First-principles data

Sc6Si5 (Ibam) by r2SCAN meta-GGA => atomic volume 18.9 Å³ per atom
Sc$_{4}$Rh$_{2}$PtIn (R-3m) by r2SCAN meta-GGA => average QTAIM charge of Sc 1.58 e, average QTAIM charge of Rh -1.68 e, average QTAIM charge of Pt -2.02 e, average QTAIM charge of In -0.93 e
Cs3RbTlAl3S8 (Cc), Be on Al's site by r2SCAN, against HSE06's band edges => ionization energy of the deepest defect level, measured from the nearer band edge 1.36 eV, acceptor ionization energy ΔE$_{A}$ from the valence band edge 1.38 eV
Li2Al2SeS3 (#5) by r2SCAN shifted to the HSE06 gap => direct absorption edge (α = 1 μm⁻¹) 4.91 eV, calculated E$_{onset}$ − E$_{g}$ 0.55 eV, direct absorption edge (α = 10 μm⁻¹) 5.42 eV, direct absorption coefficient at 589 nm 0.00 per μm, photovoltaic efficiency limit of a 0.5 μm film from direct optical transitions 0.0 %
Mg$_{2}$Ni$_{4}$SiO$_{8}$ (I4/mmm) by r2SCAN+U => calculated E$_{g}$ (direct) 3.81 eV
Mn2As (P4/nmm), +2% uniaxial strain along [100] by PET-OMat-S (machine-learned potential) => atomic volume 13.9 Å³ per atom; vs experimental value: unstrained Mn2As (P4/nmm): volume 14.86 Å³/atom (diffraction)
YAl$_{3}$N$_{4}$ (P-43m) by HSE06 hybrid DFT => calculated E$_{g}$ (direct) 4.40 eV
K$_{6}$WAs$_{4}$ (P6$_{3}$mc) by r2SCAN+rVV10 => atomic volume 33.1 Å³ per atom
LaNpO4(OH)2 (P-1) by r2SCAN meta-GGA => distance to the convex hull 50 meV per atom, cohesive energy E$_{c}$ 5.45 eV per atom, ρ$_{calc}$ 5.92 g/cc, formation enthalpy with spin-orbit coupling -2.486 eV per atom
SrSnGe (P6$_{3}$/mmc) by r2SCAN meta-GGA => ħω_p (intraband, unscreened) 1.65 eV, lowest plasmon energy 12.85 eV, solar absorptance α$_{s}$ (opaque) 55 %, visible light transmittance of a 10 nm film 22 %, width of the hyperbolic frequency range 0.00 eV, average imaginary part of the interband relative permittivity (800–2500 nm) 9.2
8H-ZnS (P6$_{3}$mc), antisite S on the Zn sublattice (S$_\text{Zn}$), Wyckoff position 2b at (1/3, 2/3, 0.75) by r2SCAN with HSE06 band edges => (-/2-) CTL above the VBM 2.15 eV, (-/2-) CTL below the CBM 1.24 eV
HfFe$_{4}$Al$_{8}$ (I4/mmm), under 5 GPa pressure by HISS => electronic DOS in a window of about ±0.4 eV centered on the Fermi energy 0.283 states/eV per atom, spin polarization ratio near the Fermi energy -23.30 %, maximum spin magnetic moment on a single atom 2.591 μ_B
A-type Pr$_{2}$O$_{3}$, using the r²SCAN-relaxed structure by PBE0 (remark: 4f levels left out) => calculated E$_{g}$ (direct) 6.29 eV
LiLaO2 (P21/c) by r2SCAN meta-GGA => C$_{44}$ 41.0 GPa, C$_{55}$ 53.0 GPa, C$_{66}$ 60.6 GPa, C$_{15}$ 28.0 GPa, C$_{25}$ -7.7 GPa, C$_{35}$ -6.6 GPa
ZnBeTe$_{2}$ (I-42d) by r2SCAN+rVV10 => calculated VBM–CBM gap 2.31 eV
ordered NbW$_{0.5}$Mo$_{0.5}$ (F-43m) by r2SCAN meta-GGA => formation energy -0.07 eV per atom